| compound | symmetry | system | method | result | experiment |
|---|---|---|---|---|---|
| AgPdZr | I4mm, #107 | - | r²SCAN | lattice constant a 3.508 Å; lattice constant c 8.758 Å; density 9.412 g/cm³; mean distance to the nearest neighbour 2.830 Å | - |
| AgPdSc2 | Fm-3m, #225 | - | r²SCAN | lattice constant a 6.705 Å; density 6.704 g/cm³; mean distance to the nearest neighbour 2.903 Å; shortest distance between two atoms 2.903 Å | - |
| PtAu3 | C2/m | - | r²SCAN | lattice constant a 9.505 Å; lattice constant b 2.940 Å; lattice constant c 4.927 Å; density 19.31 g/cm³; mean distance to the nearest neighbour 2.845 Å; β of the conventional cell 100.8 ° | - |
| C12H10N2Te2 | P1, #1 | - | r2SCAN+D3(BJ) | lattice constant a 5.257 Å; lattice constant b 7.077 Å; lattice constant c 8.810 Å; density 2.389 g/cm³; mean distance to the nearest neighbour 1.250 Å; shortest distance from C to its first shell of neighbours 1.089 Å | - |
| BiS3Sc | P21/m, #11 | Sb_S center (next to 3 Bi), 1 in every 24 substituted | HSE06 | lattice constant a 6.383 Å; lattice constant b 3.845 Å; lattice constant c 11.39 Å; mean distance from the doped site to its 3 nearest neighbours 3.115 Å; change in volume per atom 1.261 % | - |
| O4SiSn | Cmmm, #65 | biaxial ε_∥ = -1.5%, (001) plane | r²SCAN | lattice constant a 6.161 Å; lattice constant b 6.330 Å; lattice constant c 2.981 Å; density 6.022 g/cm³; mean distance to the nearest neighbour 1.822 Å; shortest distance from Sn to its first shell of neighbours 2.014 Å | - |
| CoIn3 | P42/mnm, #136 | - | r²SCAN | lattice constant a 6.811 Å; lattice constant c 7.083 Å; density 8.154 g/cm³; mean distance to the nearest neighbour 2.596 Å; shortest distance from In to its first shell of neighbours 2.584 Å; longest distance from In to its first shell of neighbours 2.703 Å | a = 6.828, c = 7.091 Å (single crystal, single-crystal XRD) |
| B3KO5 | P21/c, #14 | - | HSE06+D3 | lattice constant a 9.224 Å; lattice constant b 6.621 Å; lattice constant c 20.961 Å; cell angle β 94.62 degrees | - |
| HfO8SiZr2 | I-42m, #121 | external pressure of 5 GPa | r²SCAN | lattice constant a 4.927 Å; lattice constant c 10.34 Å; density 6.843 g/cm³; mean distance to the nearest neighbour 1.876 Å; shortest distance from Zr to its first shell of neighbours 2.020 Å; longest distance from Zr to its first shell of neighbours 2.020 Å | - |
| fcc La | Fm-3m | - | PBEsol | lattice constant a 5.151 Å; density 6.750 g/cm³; mean distance to the nearest neighbour 3.642 Å; mean distance from La to its 12 nearest neighbours 3.642 Å | a = 5.29 Å (fcc, 298 K), density = 6.15 g/cm³ (fcc, 293 K) |
| Cl3Zr | P63/mcm, #193 | - | vdW-DF2 | lattice constant a 6.504 Å; lattice constant c 6.192 Å | a = 6.383, c = 6.139 Å |
| C2Zr3 | P-3m1, #164 | - | r²SCAN | lattice constant a 3.349 Å; lattice constant c 8.102 Å; density 6.282 g/cm³; mean distance to the nearest neighbour 2.285 Å | - |
| AuBa2N | Cmcm, #63 | biaxial ε_∥ = +2%, (001) plane | r²SCAN | lattice constant a 3.951 Å; lattice constant b 20.39 Å; lattice constant c 5.555 Å; density 7.208 g/cm³; mean distance to the nearest neighbour 2.874 Å; shortest distance from N to its first shell of neighbours 2.743 Å | - |
| GeSi2Sn2 | C2/m, #12 | Sb_Ge center, 1 in every 6 substituted | PBEsol | lattice constant a 7.249 Å; lattice constant b 4.187 Å; lattice constant c 17.53 Å; mean distance from the doped site to its 4 nearest neighbours 2.743 Å; change in volume per atom 1.553 % | - |
| Pt4Au | R-3m | - | r²SCAN | lattice constant a 2.790 Å; lattice constant c 34.92 Å; density 20.68 g/cm³; mean distance to the nearest neighbour 2.790 Å | - |
| YCu4Al2 | I4/mmm | - | r²SCAN | lattice constant a 6.354 Å; lattice constant c 5.106 Å; density 6.396 g/cm³; mean distance to the nearest neighbour 2.508 Å; mean distance from Al to its 10 nearest neighbours 2.622 Å | - |